## Nb$_2$C [No. 164], strained +2.4% in shear between [1-100] and [11-20]
PBEsol+DMFT results
electronic heat capacity coefficient γ: 2.937 mJ/(mol K²)
experimental value: unstrained Nb2C (orthorhombic): Sommerfeld coefficient 0.84 mJ/(mol K²) (low-temperature specific heat)

## InFe$_2$Ti [No. 123]
PBEsol+DMFT results
electronic heat capacity coefficient γ: 32.868 mJ/(mol K²)

## Ga$_3$Nb [No. 139], +1.6% [001] uniaxial strain, lateral dimensions fixed
PBEsol+DMFT results
electronic heat capacity coefficient γ: 1.916 mJ/(mol K²)

## CsCl-type ZnRh, (110) facet, 18.9 Å slab
PBEsol+DMFT results
electronic heat capacity coefficient γ: 3.386 mJ/(mol K²)

## Ti$_4$CO$_2$N [No. 123]
PBEsol+DMFT results
electronic heat capacity coefficient γ: 12.816 mJ/(mol K²)

## Heusler AlCo$_2$Nb, strained +4.5% in shear between [001] and [110]
PBEsol+DMFT results
electronic heat capacity coefficient γ: 27.408 mJ/(mol K²)

## Al$_3$Ni$_2$IrY$_3$ [No. 189]
PBEsol+DMFT results
electronic heat capacity coefficient γ: 15.300 mJ/(mol K²)

## WCrP$_8$ [No. 5]
PBEsol+DMFT results
electronic heat capacity coefficient γ: 3.77 mJ/(mol K²)

## VNbSe$_5$ [No. 129]
PBEsol+DMFT results
electronic heat capacity coefficient γ: 7.049 mJ/(mol K²)

## NiTlO$_3$ [No. 62]
PBEsol+DMFT results
electronic heat capacity coefficient γ: 11.315 mJ/(mol K²)

## Pt2Mo-type Ni$_2$V
PBEsol+DMFT results
electronic heat capacity coefficient γ: 8.529 mJ/(mol K²)

## Ni$_2$PtCo$_3$ [No. 10], +2.25% uniaxial strain parallel to [010]
PBEsol+DMFT results
electronic heat capacity coefficient γ: 112.74 mJ/(mol K²)

## Co2PtNi2 [R-3m], (10-11) surface, 4.4 Å film
PBEsol+DMFT results
electronic heat capacity coefficient γ: 178.00 mJ/(mol K²)

## Ni$_3$C [No. 182]
PBEsol+DMFT results
electronic heat capacity coefficient γ: 7.520 mJ/(mol K²)

## CoRhTiGe [No. 160], biaxially strained by -1.6% in the (0001) plane
PBEsol+DMFT results
electronic heat capacity coefficient γ: 33.996 mJ/(mol K²)

## MoP [No. 187]
PBEsol+DMFT results
electronic heat capacity coefficient γ: 1.964 mJ/(mol K²)
experimental value: Sommerfeld coefficient 2.38 mJ/(mol K²) (from the heat capacity, on a single crystal)

## TaMoC2 [P-6m2], +6.75% shear strain between [0001] and [11-20]
PBEsol+DMFT results
electronic heat capacity coefficient γ: 4.844 mJ/(mol K²)

## NiFeSe$_4$ [No. 14], (001) facet, 11.5 Å slab
PBEsol+DMFT results
electronic heat capacity coefficient γ: 17.406 mJ/(mol K²)

## Rh$_2$SrS$_6$ [No. 162]
PBEsol+DMFT results
electronic heat capacity coefficient γ: 11.025 mJ/(mol K²)

## CoRh$_2$Ru [No. 123]
PBEsol+DMFT results
electronic heat capacity coefficient γ: 25.216 mJ/(mol K²)

## V2RhPt [P4/mmm]
PBEsol+DMFT results
electronic heat capacity coefficient γ: 11.940 mJ/(mol K²)

## Au$_2$Co$_3$Ta$_2$ [No. 166], (0001) facet, 19.9 Å slab
PBEsol+DMFT results
electronic heat capacity coefficient γ: 20.055 mJ/(mol K²)

## Ni$_2$RhTe$_6$ [No. 162], (10-10) facet, 5.8 Å slab
PBEsol+DMFT results
electronic heat capacity coefficient γ: 26.676 mJ/(mol K²)

## TiW5AlCu [Pmm2]
PBEsol+DMFT results
electronic heat capacity coefficient γ: 18.576 mJ/(mol K²)